Task: estimate the r2SCAN with HSE06 band edges result for aluminum nitride (000-1) contacted by Zr3Ir (remark: this method failed its lab check).
Answer: n-type Schottky barrier 1.36 eV and p-type Schottky barrier 4.25 eV

Task: estimate the DFT-r2SCAN result for Y4Zr3O12 (yttrium zirconium oxide) in P1.
Answer: strongest IR peak position 358 1/cm, infrared intensity I_IR of the strongest IR-active phonon 2603 km/mol, total infrared absorption intensity 19954 km/mol and maximum polar-mode LO frequency ω_LO 718 1/cm

Task: estimate the r2SCAN+rVV10 result for PdF5 (palladium fluoride) in C2/c.
Answer: phonon free energy F_ph(50 K) 58 meV/atom, phonon free energy F_ph(100 K) 56 meV/atom, phonon free energy F_ph(200 K) 44 meV/atom, phonon free energy F_ph(298 K) 23 meV/atom, phonon free energy F_ph(600 K) -77 meV/atom and phonon free energy F_ph(1000 K) -266 meV/atom

Task: estimate the DFT-r2SCAN result for Ni15GaSb4 (nickel gallium antimonide) in P4/mmm.
Answer: D(E_F) with spin-orbit interaction 0.65 per eV per atom

Q: What does r2SCAN+SOC give for electrons in Ba3GeO5 in P-43m?
A: The Seebeck coefficient S at T = 600 K and doping concentration 1e+18 cm⁻³ is -471 uV/K, the Seebeck coefficient S at T = 600 K and doping concentration 1e+19 cm⁻³ is -277 uV/K and the Seebeck coefficient S at T = 600 K and doping concentration 1e+20 cm⁻³ is -108 uV/K.

Task: estimate the Meep, on r2SCAN with the gap of G0W0 from r2SCAN result for Cl2Li2Se2Sn in R-3m (gap: G0W0, wavelength: 193, period: 100, width: 30, height: 150).
Answer: WGP ER (λ = 193 nm) 26.6 dB and WGP transmittance at 193 nm 28 %

Task: estimate the DFT-r2SCAN result for the Ca-Ni-Sn compound Ca3Ni4Sn4 in I-43m.
Answer: m(Ca) 0.03 μB and m(Ni) 0.29 μB

Q: What does HSE06+SOC give for holes in Ag2CuTaTe4 in P-42m?
A: The Seebeck coefficient S at T = 300 K and doping concentration 1e+18 cm⁻³ is 431 uV/K, the Seebeck coefficient S at T = 300 K and doping concentration 1e+19 cm⁻³ is 240 uV/K, the Seebeck coefficient S at T = 300 K and doping concentration 1e+20 cm⁻³ is 105 uV/K and the Seebeck coefficient S at T = 300 K and doping concentration 1e+21 cm⁻³ is 36 uV/K.

Task: estimate the r2SCAN+rVV10 result for MoO6TeZn in P21212.
Answer: % change in a per 1% change in cell volume 0.11, axial strain ε_b (%) at a volume strain of 1% 0.27 and percent change in lattice parameter c per 1% change in volume 0.62

Q: What does r2SCAN+rVV10 give for Rb3TlPu3Se8 (rubidium thallium plutonium selenide) in R-3m?
A: The magnitude of the spin contribution to the plutonium magnetic moment in the presence of SOC is 4.36 μB and the total spin moment M_spin with spin–orbit coupling (SOC) is 13.34 μB per formula unit.

Task: estimate the r2SCAN+rVV10 result for the Ba-Cu-Bi compound BaCu2Bi2 in P4/nmm.
Answer: NN Cu–Bi separation 2.68 angstrom and NN Ba–Cu separation 3.53 angstrom

Task: estimate the r2SCAN+rVV10 result for YMnInSe3 (yttrium manganese indium selenide) in Cmcm.
Answer: elastic tensor component C11 68.5 GPa, elastic tensor component C12 20.0 GPa, elastic tensor component C13 17.4 GPa, elastic tensor component C22 35.5 GPa, elastic tensor component C23 16.5 GPa and elastic tensor component C33 82.8 GPa

Task: estimate the DFT-PBEsol result for TiCuAgF8 (titanium copper silver fluoride) in P3m1 (under 16 GPa pressure) (remark: doubtful).
Answer: atomic volume 11.2 Å3/atom

Task: estimate the DFT-r2SCAN result for Cd(BH4)2 in P42nm.
Answer: NN B–H separation 1.20 angstrom and NN Cd–H separation 2.06 angstrom

Task: estimate the r2SCAN+SOC result for the Co-Pd-Zn compound CoPd8Zn2 in C2/m.
Answer: spin magnetization μ₀M 0.24 T

Task: estimate the r2SCAN+U result for Ti2NbO5 in C2.
Answer: calculated density 5.11 g cm⁻³ and decomposition energy ΔE_d (compound minus competing phases) 35 meV/atom

Q: What does HSE06+SOC give for dibarium silicide (Ba2Si) in Pnma?
A: The Seebeck coefficient at zero doping and T = 300 K is -68 uV/K and the Seebeck coefficient at zero doping and T = 600 K is -30 uV/K.

Q: What does DFT-PBEsol give for a (001)-oriented surface of Sr-Mg-Rh compound SrMg2Rh in Cmcm (slab thickness = 4.0 Å)?
A: The average DOS within approximately ±0.2 eV of the Fermi level is 0.485 states/eV per atom.

Q: What does DFT-r2SCAN give for Nb3IrN in Cmcm?
A: The Drude plasma energy ħΩ_p is 3.59 eV, the root-mean-square Fermi velocity is 3.22 ×10⁵ m/s, the λ × ρ_0 is 13.2 ×10⁻¹⁶ Ω m², the smallest principal plasma frequency is 3.19 eV, the plasma frequency along the direction where it is highest is 4.01 eV and the resistivity scaling figure of merit ρλ for the best axis is 11.1 ×10⁻¹⁶ Ω m².

Task: estimate the DFT-HSE06 result for Sr2CoPdO5 (strontium cobalt palladium oxide) in Cmc21.
Answer: largest sphere-integrated Co moment magnitude 2.42 μB

Q: What does DFT-r2SCAN give for the Rh-Pd-Au compound RhPd2Au in R-3m?
A: The rhodium electric field gradient (V_zz) is 1.62 ×10²¹ V/m², the EFG asymmetry parameter η at the Rh site is 0.00, the palladium electric field gradient (V_zz) is 2.05 ×10²¹ V/m², the EFG asymmetry parameter η at the Pd site is 0.00, the size of the Pd NMR quadrupolar coupling C_Q is 32.7 MHz and the highest-frequency Pd NQR line is 9.82 MHz.

Task: estimate the r2SCAN+rVV10 with HSE06 band edges result for cubic lithium telluride (111)/rhombohedral alumina(01-12), coincidence cell 2.
Answer: valence band lineup (Li2Te measured from Al2O3) 3.45 eV and conduction band lineup (Li2Te measured from Al2O3) -1.83 eV

Q: What does DFT-r2SCAN give for O6RhSbSn in P42nm (evaluated at temperature T = 600 K)?
A: The lattice thermal conductivity is 15 W/m·K, the lattice thermal conductivity κ_pure of isotopically pure material is 15 W/m·K, the lattice thermal conductivity at a grain size of 100 nm is 9.8 W/m·K, the lattice contribution to the thermal diffusivity is 4.5 mm²/s, the heat capacity at constant volume (C_v) is 3.29 MJ/(m³ K) and the heat-capacity-weighted anharmonic linewidth-to-frequency ratio in percent is 1.4.

Task: estimate the DFT-r2SCAN result for the Mg-Pd-Al compound Mg3Pd2Al9 in Immm.
Answer: imaginary part of the dielectric constant due to interband transitions at 3 eV 15 and imaginary part of the dielectric constant due to interband transitions at 5 eV 4.2

Q: What does r2SCAN+rVV10 give for Ca2AgBi in P4/mmm?
A: The unscreened plasma energy of the conduction electrons is 3.29 eV, the unscreened plasma energy (minimum over polarisation directions) is 2.61 eV, the lowest-energy plasmon is 11.03 eV, the Q_LSP (−ε′/ε″) at 633 nm is 0.13, the α_s (opaque sample) is 47 % and the luminous transmittance T_lum for a 10 nm thin film is 36 %.

Q: What does DFT-r2SCAN give for the V-Cr-Co-Ir compound VCrCoIr in Pmmm?
A: The real part ε_1 of the complex permittivity for 633 nm light is 0.30 and the absorptive part ε_2 of the complex permittivity for 633 nm light is 37.

Task: estimate the optB88-vdW result for zincblende gallium(III) antimonide in F-43m.
Answer: ω_TO(Γ) 210 1/cm
When it is measured, the zone-centre TO phonon is 223.6 cm⁻¹ (cubic, 298 K, Raman scattering).

Q: What does DFT-r2SCAN give for BaGa2S6Si in P1?
A: The single-particle level of the hole polaron measured from the VBM is 1.15 eV and the self-trapping energy of the hole polaron is 0.43 eV.

Q: What does DFT-r2SCAN give for calcium magnesium tungstate (Ca2MgWO6) in C2/m?
A: The atomic volume is 11.6 Å3/atom.
Experiment gives Ca2MgWO6 (P21/c) a volume of 11.60 Å³/atom (293 K, diffraction).

Q: What does DFT-r2SCAN give for AmTaN3 (americium tantalum nitride) in Pnma?
A: The PDOS(E_F) of americium 6d orbitals per eV per atom of Am is 0.067, the PDOS(E_F) of americium 5f orbitals per eV per atom of Am is 1.29, the PDOS(E_F) of tantalum 5d orbitals per eV per atom of Ta is 0.14 and the PDOS(E_F) of nitrogen 2p orbitals per eV per atom of N is 0.27.

Q: What does PET-MAD-S 1.6 (machine-learned potential) give for half-Heusler TiPtGe in F-43m (+1.5% uniaxial strain along [110])?
A: The atomic volume is 17.6 Å3/atom.

Task: estimate the DFT-r2SCAN result for Cu2NiS2 (copper nickel sulfide) in P-421m.
Answer: largest local moment 0.47 μB, saturation magnetic polarisation J_s 0.00 T, absolute DOS spin polarization at E_F 0.00 % and energy gain of the FM state over the most stable alternative spin configuration -8 meV per magnetic atom